Computed values

According to PBEsol+DMFT, HfTi₂ [P-62m, no. 189] has an electronic specific heat coefficient of 7.365 mJ/(mol K²).

At the PBEsol+DMFT level, CrB-type molybdenum monoboride (MoB) (+2.4% biaxial strain in the (100) plane) shows an electronic specific heat coefficient of 2.524 mJ/(mol K²). Experiment gives unstrained MoB (phase not stated) a Sommerfeld coefficient of 2.32 mJ/(mol K²).

According to PBEsol+DMFT, Ni₂CuAl₅ [P2, no. 3] has an electronic specific heat coefficient of 6.424 mJ/(mol K²).

According to PBEsol+DMFT, La2ZrTiGe2 [P-4m2] has an electronic specific heat coefficient of 25.290 mJ/(mol K²).

According to PBEsol+DMFT, r-TiAl₂ (+1.5% biaxial strain in the (001) plane) has an electronic specific heat coefficient of 2.718 mJ/(mol K²).

At the PBEsol+DMFT level, MnCo [P-6m2, no. 187] shows an electronic specific heat coefficient of 9.866 mJ/(mol K²).

According to PBEsol+DMFT, HfTiPt3 [Cmcm] has an electronic specific heat coefficient of 6.870 mJ/(mol K²).

At the PBEsol+DMFT level, V₂FeCo [P4/mmm, no. 123] (on the lattice of Ti2FeCo) shows an electronic specific heat coefficient of 59.32 mJ/(mol K²).

At the PBEsol+DMFT level, Nb₂Pd [Fmmm, no. 69] (-0.5% biaxial strain in the (100) plane) shows an electronic specific heat coefficient of 5.223 mJ/(mol K²).

At the PBEsol+DMFT level, Ti8CoZn3 [P4/mmm] (+3% shear strain between [110] and [001]) shows an electronic specific heat coefficient of 31.80 mJ/(mol K²).

According to PBEsol+DMFT, MgNi₄Ga₃ [R-3m, no. 166] (at 2 GPa) has an electronic specific heat coefficient of 8.304 mJ/(mol K²).

According to PBEsol+DMFT, TiLi [P4/nmm, no. 129] has an electronic specific heat coefficient of 5.320 mJ/(mol K²).

According to PBEsol+DMFT, Ti₂NbTe₄ [C2/m, no. 12] (+1.5% biaxial strain in the (001) plane) has an electronic specific heat coefficient of 36.855 mJ/(mol K²).

According to PBEsol+DMFT, CoAuIn [P3m1, no. 156] has an electronic specific heat coefficient of 18.684 mJ/(mol K²).

According to PBEsol+DMFT, the (100) surface of LaNiSiN [P4/nmm] (3.8 Å film) has an electronic specific heat coefficient of 3.124 mJ/(mol K²).

According to PBEsol+DMFT, FeSi-type cobalt monogermanide (CoGe) has an electronic specific heat coefficient of 1.632 mJ/(mol K²).

According to PBEsol+DMFT, the (001) facet of Ba₂NiO₄ [I4/mmm, no. 139] (19.3 Å film) has an electronic specific heat coefficient of 5.348 mJ/(mol K²).

According to PBEsol+DMFT, PdCuAsSe [P4/nmm, no. 129] has an electronic specific heat coefficient of 2.724 mJ/(mol K²).

At the PBEsol+DMFT level, Au₂AgNiIn₂ [P-4m2, no. 115] shows an electronic specific heat coefficient of 12.288 mJ/(mol K²).

According to PBEsol+DMFT, Fe₅CoAu₂N₂ [I4/mmm, no. 139] has an electronic specific heat coefficient of 291.0 mJ/(mol K²).

According to PBEsol+DMFT, ScPdSi [P-62m, no. 189] has an electronic specific heat coefficient of 4.083 mJ/(mol K²). In the lab, ScPdSi (Pnma) shows a Sommerfeld coefficient of 4.89 mJ/(mol K²) (from 1.9 to 6 K, from the heat capacity, on a polycrystal).

According to PBEsol+DMFT, ScNb2Si [P4/mmm] (on the lattice of ScNb2Al) has an electronic specific heat coefficient of 9.096 mJ/(mol K²).

At the PBEsol+DMFT level, NbCo4Ti5 [P4/mmm] shows an electronic specific heat coefficient of 41.47 mJ/(mol K²).

According to PBEsol+DMFT, Cu₂NiSiSe₄ [Pmn2₁, no. 31] has an electronic specific heat coefficient of 25.944 mJ/(mol K²).

At the PBEsol+DMFT level, the (010) facet of ZrWMoN₂ [Cc, no. 9] (10.4 Å film) shows an electronic specific heat coefficient of 5.720 mJ/(mol K²).

According to PBEsol+DMFT, Mo₂Co₄PtGeSi₄ [I4mm, no. 107] has an electronic specific heat coefficient of 41.08 mJ/(mol K²).

According to PBEsol+DMFT, VPt5 [Cmmm] has an electronic specific heat coefficient of 28.242 mJ/(mol K²).

At the PBEsol+DMFT level, LiHfRh₄Zn₂ [P4/mmm, no. 123] shows an electronic specific heat coefficient of 9.984 mJ/(mol K²).

According to PBEsol+DMFT, CaFe₂SiP [I4mm, no. 107] has an electronic specific heat coefficient of 13.330 mJ/(mol K²).

At the PBEsol+DMFT level, the (010) facet of Y₂CrMoCSi₂ [Cm, no. 8] (3.7 Å film) shows an electronic specific heat coefficient of 12.530 mJ/(mol K²).

At the PBEsol+DMFT level, Rh₃Sb [I4/mmm, no. 139] shows an electronic specific heat coefficient of 17.884 mJ/(mol K²).

At the PBEsol+DMFT level, ScCu₂Co [P4/mmm, no. 123] (on the lattice of ScIr2Co) shows an electronic specific heat coefficient of 3.548 mJ/(mol K²).